{"formula": "LiCrTe₂", "sg": "P3̄m1", "xc": "r2SCAN+rVV10", "maximum local magnetic moment [Bohr magnetons]": 3.19, "saturation magnetic polarisation Js [T]": 0.00, "E(lowest non-FM order) − E(FM) [meV per magnetic atom]": -4, "experimental value": "ordered moment = 2.36 μB (for Cr, 4 K, neutron powder diffraction)"}
{"formula": "BaEu₂SiO₅", "sg": "I4/mcm", "xc": "DFT-PBE", "maximum local magnetic moment [Bohr magnetons]": 6.69, "saturation magnetic polarisation Js [T]": 1.21, "E(lowest non-FM order) − E(FM) [meV per magnetic atom]": 2}
{"formula": "KCr₂F₆", "sg": "P4mm", "xc": "r2SCAN+U", "maximum local magnetic moment [Bohr magnetons]": 2.96, "saturation magnetic polarisation Js [T]": 0.64, "unsigned degree of spin polarisation at EF [%]": 100, "E(lowest non-FM order) − E(FM) [meV per magnetic atom]": 8.8}
{"formula": "Li₅Fe₃O₈", "sg": "P2/m", "xc": "DFT-r2SCAN", "maximum local magnetic moment [Bohr magnetons]": 3.71, "saturation magnetic polarisation Js [T]": 0.00, "E(lowest non-FM order) − E(FM) [meV per magnetic atom]": -90}
{"formula": "KLaTiTcO6", "sg": "P1", "xc": "DFT-r2SCAN", "maximum local magnetic moment [Bohr magnetons]": 1.54, "saturation magnetic polarisation Js [T]": 0.00, "E(lowest non-FM order) − E(FM) [meV per magnetic atom]": -95}
{"formula": "BaYb3O4", "sg": "I4/mmm", "xc": "DFT-r2SCAN", "maximum local magnetic moment [Bohr magnetons]": 0.12}
{"formula": "EuNbF₆", "sg": "R3̄m", "xc": "DFT-r2SCAN", "maximum local magnetic moment [Bohr magnetons]": 6.59, "saturation magnetic polarisation Js [T]": 0.56, "E(lowest non-FM order) − E(FM) [meV per magnetic atom]": 9}
{"formula": "RbKCu₂F₆", "sg": "P4/nbm", "xc": "DFT-r2SCAN", "maximum local magnetic moment [Bohr magnetons]": 0.72, "saturation magnetic polarisation Js [T]": 0.00, "E(lowest non-FM order) − E(FM) [meV per magnetic atom]": -55}
{"formula": "Mn₂TaAs₂F₃", "sg": "C2", "xc": "r2SCAN+rVV10", "maximum local magnetic moment [Bohr magnetons]": 3.80, "saturation magnetic polarisation Js [T]": 0.00, "E(lowest non-FM order) − E(FM) [meV per magnetic atom]": -82}
{"formula": "Fe2W2O9", "sg": "I4/m", "xc": "DFT-PBE", "maximum local magnetic moment [Bohr magnetons]": 3.35, "saturation magnetic polarisation Js [T]": 0.00, "E(lowest non-FM order) − E(FM) [meV per magnetic atom]": -356}
{"formula": "AlMoO₄", "sg": "Cmmm", "xc": "r2SCAN+U", "maximum local magnetic moment [Bohr magnetons]": 0.52, "saturation magnetic polarisation Js [T]": 0.00, "E(lowest non-FM order) − E(FM) [meV per magnetic atom]": -46}
{"formula": "Li₂CoSnO₄", "sg": "P2/m", "xc": "r2SCAN+U", "maximum local magnetic moment [Bohr magnetons]": 2.61, "saturation magnetic polarisation Js [T]": 0.00, "E(lowest non-FM order) − E(FM) [meV per magnetic atom]": -3}
{"formula": "ScMo₆S₈", "sg": "P1̄", "xc": "DFT-r2SCAN", "maximum local magnetic moment [Bohr magnetons]": 0.19, "saturation magnetic polarisation Js [T]": 0.00, "unsigned degree of spin polarisation at EF [%]": 0.0, "E(lowest non-FM order) − E(FM) [meV per magnetic atom]": -4}
{"formula": "Na₃Mn₃BiP₂", "sg": "C2/m", "xc": "r2SCAN+rVV10", "maximum local magnetic moment [Bohr magnetons]": 3.89, "saturation magnetic polarisation Js [T]": 0.00, "E(lowest non-FM order) − E(FM) [meV per magnetic atom]": -454.9}
{"formula": "Li₃Fe₂O₅", "sg": "C2/m", "xc": "DFT-r2SCAN", "maximum local magnetic moment [Bohr magnetons]": 3.82, "saturation magnetic polarisation Js [T]": 0.00, "E(lowest non-FM order) − E(FM) [meV per magnetic atom]": -47}
{"formula": "NaV₂Br₆", "sg": "Fdd2", "xc": "r2SCAN+U", "maximum local magnetic moment [Bohr magnetons]": 2.53, "saturation magnetic polarisation Js [T]": 0.23, "E(lowest non-FM order) − E(FM) [meV per magnetic atom]": 9.2}
{"formula": "SrGdCoO₄", "sg": "I4mm", "xc": "r2SCAN+U", "maximum local magnetic moment [Bohr magnetons]": 6.86, "saturation magnetic polarisation Js [T]": 0.00, "E(lowest non-FM order) − E(FM) [meV per magnetic atom]": -40}
{"formula": "InTaS₃I", "sg": "Cmc2₁", "xc": "r2SCAN+rVV10", "remark": "the magnetic order is undecided", "maximum local magnetic moment [Bohr magnetons]": 0.32, "saturation magnetic polarisation Js [T]": 0.05, "unsigned degree of spin polarisation at EF [%]": 57}
{"formula": "GdFe₂B₂", "sg": "I4/mmm", "xc": "DFT-r2SCAN", "maximum local magnetic moment [Bohr magnetons]": 7.12, "saturation magnetic polarisation Js [T]": 0.80, "unsigned degree of spin polarisation at EF [%]": 28, "E(lowest non-FM order) − E(FM) [meV per magnetic atom]": -36}
{"formula": "V₃SbH₄", "sg": "P4/mmm", "xc": "DFT-r2SCAN", "maximum local magnetic moment [Bohr magnetons]": 1.67, "saturation magnetic polarisation Js [T]": 0.46, "unsigned degree of spin polarisation at EF [%]": 13}
{"formula": "LiMnP2O7", "sg": "P21", "xc": "r2SCAN+U", "maximum local magnetic moment [Bohr magnetons]": 3.36, "saturation magnetic polarisation Js [T]": 0.36, "E(lowest non-FM order) − E(FM) [meV per magnetic atom]": 2}
{"formula": "KCuCoF₇", "sg": "Imma", "xc": "r2SCAN+U", "maximum local magnetic moment [Bohr magnetons]": 3.00, "saturation magnetic polarisation Js [T]": 0.17, "E(lowest non-FM order) − E(FM) [meV per magnetic atom]": -107}
{"formula": "Rb2FeI4", "sg": "P-1", "xc": "r2SCAN+U", "maximum local magnetic moment [Bohr magnetons]": 3.59, "saturation magnetic polarisation Js [T]": 0.00, "E(lowest non-FM order) − E(FM) [meV per magnetic atom]": -1}
{"formula": "Ta₄FeSi", "sg": "P4/mcc", "xc": "DFT-r2SCAN", "maximum local magnetic moment [Bohr magnetons]": 1.58, "saturation magnetic polarisation Js [T]": 0.00, "unsigned degree of spin polarisation at EF [%]": 0.0, "E(lowest non-FM order) − E(FM) [meV per magnetic atom]": -18}